Computed values

Within r2SCAN+rVV10, Pb₂ZnWO₆ (Cm) is found to have a density of 9.56 g/cm³ and a cohesive energy of 5.18 eV/atom. Within r2SCAN+rVV10, K2NiF4-type Ca2GeO4 (I4/mmm) is found to have a density of 4.46 g/cm³, an energy above competing phases of 72 meV/atom and a cohesive energy of 5.62 eV/atom. Experimentally, it has a density of 4.42 g/cm³ (K2NiF4 type, 298 K, X-ray density, X-ray powder diffraction). CsSmMnSe₃ (Cmcm) was studied in r2SCAN+rVV10, where its density equals 5.10 g/cm³ and its energy above competing phases equals -3 meV/atom. L21 LaAg₂In was studied in r2SCAN+rVV10, where its density equals 8.51 g/cm³, its energy above competing phases equals 13 meV/atom, its cohesive energy equals 3.70 eV/atom and its states at Fermi level equals 0.35 per eV per atom. B32 LiGa was studied in DFT-PBEsol (remark: doubtful), where its resistivity at 300 K equals 36.2 μΩ cm. Within DFT (LDA), LiP3S2 (P-3m1) is found to have a depth of absorption at 30.4 nm by TDDFT of 282.7 nm, a depth of absorption at 58.4 nm by TDDFT of 14.5 nm, a reflectance at 30.4 nm by TDDFT of 0.35 %, a reflectance at 58.4 nm by TDDFT of 18.3 % and a depth of absorption at 30.4 nm over that at 58.4 nm of 19.5. Within r2SCAN+U, CsNiO₂ (I-42d) is found to have a density of 5.27 g/cm³. Within hybrid DFT (HSE06), Cs₃TlBr₆ (R-3c) is found to have a theoretical band gap of 2.13 eV. ZnC2O4 (P21/c) was studied in r2SCAN, of the electrons alone, at long wavelengths, where its birefringence equals 0.218 and its refractive index equals 1.752. GeSbAs (Pnma) (gap: own, wavelength: 589, thickness: 500) was studied in DFT (r2SCAN), where its theoretical height of the onset of absorption above the band gap equals 0.31 eV, its theoretical Kane energy of the transition across the least direct gap equals 0.69 eV, its spread of the onset of absorption between polarisations equals 0.44 eV, its absorption coefficient at 589 nm equals 37.00 per μm, its limiting solar efficiency of a film 500 nm thick equals 2.6 % and its refractive index at 589 nm equals 4.84. La₄PtO₅ (P-3m1) was studied in DFT (r2SCAN), where its magnetic moment equals 0.00 μB/atom. Within WC, L10 NiFe (P4/mmm) (+3% biaxial strain in the (100) plane) is found to have a magnetic moment of 1.59 μB/atom. Experimentally, unstrained NiFe (alloy, Fm-3m) has a saturation moment per atom of 1.64 μB (magnetic induction). Ta₃Nb₄B₂C₆ (P-3m1) was studied in DFT (r2SCAN), where its density equals 10.35 g/cm³, its energy above competing phases equals 23 meV/atom, its cohesive energy equals 7.86 eV/atom and its states at Fermi level equals 0.36 per eV per atom. CdMnI₄ (C2/m) was studied in r2SCAN+rVV10, where its theoretical least direct gap equals 2.36 eV. the tetragonal CaC₂ (110) surface (8.1 Å thin film) was studied in HSE06@PBE, where its surface ionization energy equals 5.80 eV. YMgAl (P-62m) was studied in DFT (r2SCAN), where its formation energy equals -0.36 eV/atom.